First-principles data

When La8CN3 in C2/m is calculated with r²SCAN+rVV10, the elastic constant C44 is 2.4 GPa, the elastic constant C55 is 3.6 GPa, the elastic constant C66 is 30.7 GPa, the elastic constant C15 is -1.2 GPa, the elastic constant C25 is -1.4 GPa and the elastic constant C35 is -3.2 GPa.
We ran r2SCAN meta-GGA on Sc3P2S in P-3m1 and found that its lowest principal value of ρ_e-ph at 300 K from the r2SCAN functional is 13.40 μΩ cm, its resistivity ratio of the least conductive to the most conductive direction at the r2SCAN level is 1.59, its phonon-limited resistivity at 77 K from the Ziman formula (r2SCAN) is 1.24 μΩ cm, its r2SCAN phonon-limited TCR at 300 K is 0.407 % per K, its electron transport lifetime τ_tr at 300 K (Drude model, r2SCAN) is 19.3 fs and its plasma energy ħω_p (r2SCAN) is 4.07 eV.
We ran r2SCAN meta-GGA on Ca2Ga2Ge in C2/m and found that its V_zz(Ge) is 4.41 ×10²¹ V/m², its electric field gradient asymmetry η at the germanium nucleus is 0.52, its magnitude of the Ge quadrupole coupling constant is 20.9 MHz and its frequency of the uppermost Ge NQR line is 3.40 MHz.
We ran r2SCAN meta-GGA on the 119Sn Mössbauer spectrum of TlCeSn2Br8 in P2/m and found that its Sn isomer shift relative to CaSnO3 or SnO2 is 4.20 mm/s, its quadrupole splitting (QS) at the Sn site is 0.34 mm/s, its V_zz(Sn) is -3.95 ×10²¹ V/m² and its electric field gradient asymmetry η at the tin nucleus is 0.41.
We ran rVV10 on Zr2TiS2Se4 in P3m1 and found that its V/N is 23.9 Å³ per atom.
We ran r²SCAN+rVV10 on CdGaCl3 in Pnma and found that its minimum Cd–Cl interatomic distance is 2.57 Å and its minimum Ga–Cl interatomic distance is 2.78 Å.
When CaIr3Ga4 in P4/mmm is calculated with r2SCAN meta-GGA, the magnitude of the Ga quadrupole coupling constant is 4.97 MHz and the frequency of the uppermost Ga NQR line is 2.50 MHz.
When Co5PdS8 in F-43m is calculated with r2SCAN meta-GGA, the density of states at the Fermi level is 0.35 per eV per atom.
When Sr2Pd3Zn4Ga in P-4m2 is calculated with r2SCAN meta-GGA, the elastic constant C11 is 108 GPa, the elastic constant C12 is 38.3 GPa, the elastic constant C13 is 72.8 GPa, the elastic constant C33 is 97.0 GPa, the elastic constant C44 is 24.8 GPa and the elastic constant C66 is 11.9 GPa.
When FeI3Cl4 in Imm2 is calculated with r²SCAN+U+rVV10, the magnetization M is 0.00 μB per atom.
We ran r2SCAN meta-GGA on BaZnSi in P63/mmc and found that its a-axis length is 4.351 Å, its c lattice constant is 9.838 Å, its crystallographic density D_x is 4.753 g/cm^3, its nearest-neighbor distance averaged over all atoms is 2.846 Å, its minimum first-shell distance around Si is 2.512 Å and its maximum first-shell bond length around silicon is 2.512 Å. In the lab, it shows a = 4.387, c = 9.683 Å (diffraction).
When GaF3 in Fd-3m is calculated with HSE06 hybrid DFT, the theoretical lowest direct bandgap is 8.09 eV and the theoretical energy gap including spin-orbit interaction is 7.93 eV. As measured, GaF3 (R-3c) has a band gap of 9.8 eV. As measured, GaF3 (rhombohedral, R-3c) has a band gap of 9.6 eV.
When Ba2LaRuO6 in R-3 is calculated with r²SCAN+SOC (remark: not the ground state), the magnetization M is 0.30 μB per atom.
We ran r²SCAN+rVV10 on SrPtBi in I41md and found that its minimum Pt–Bi interatomic distance is 2.68 Å and its minimum Sr–Pt interatomic distance is 3.44 Å.
When TlNiP3O9 in R3 is calculated with r²SCAN+U, the Θ_CW is -0.38 K.
We ran r2SCAN meta-GGA on a neutral Sn vacancy in Cu3Ti-type Cu3Sn (Sn-rich limit) (remark: ends as Cu on Sn's site beside a vacancy of Cu) and found that its formation energy before geometry optimization is 1.87 eV and its variation of the total magnetic moment is 0.0 μB.
We ran DFT (PBEsol) on BAl2PAs2 in I-4m2 (remark: doubtful) and found that its mean electronic dielectric constant ε_∞ is 10.36, its directionally averaged lattice thermal conductivity κ_L at 300 K is 44.15 W m-1 K-1, its in-plane (⊥ c) lattice thermal conductivity at 300 K is 51.38 W m-1 K-1, its average lattice thermal conductivity of the isotopically pure crystal at 300 K is 44.78 W m-1 K-1 and its long-wavelength refractive index n_∞ averaged over polarisation directions is 3.218.
When MnNi2Al4 in R-3m is calculated with DFT (PBEsol), the magnetization M is 0.26 μB per atom.
We ran OFR2 on WPd2Au in R-3m and found that its density of electronic states g(E) within roughly 0.2 eV on either side of the Fermi level is 0.806 states/eV per atom and its mean Fermi velocity ⟨v_F⟩ is 4.740 10⁵ m/s.
We ran N12 on a neutral Mn vacancy in stannite-type CuMn2InSe4 in I-42m (32-atom host supercell, chemical potentials taken from the elemental phases) (remark: doubtful: it includes the strain energy of another functional's geometry) and found that its formation enthalpy is 1.24 eV.
When Fr3IBr2 in P-3m1 is calculated with r²SCAN+rVV10, the effective hole mass parallel to the ab plane is 6.8 m0.
When Al3BNP3 in Cm (-1% isotropic strain within the (010) plane) is calculated with revM06, the theoretical energy gap is 2.46 eV.
When K3CuP2S7 in P21/c is calculated with r²SCAN+rVV10, the hull distance is 0.0 meV atom⁻¹, the E_coh is 3.63 eV/atom and the crystallographic density D_x is 2.43 g/cm^3.
We ran r2SCAN meta-GGA on cubic K2LiAlF6 in Fm-3m (at 300 K) and found that its phonon frequency below which 50% of the heat is carried for a grain size of 100 nm is 84 cm^-1 and its phonon frequency below which 90% of the heat is carried for a grain size of 100 nm is 320 cm^-1.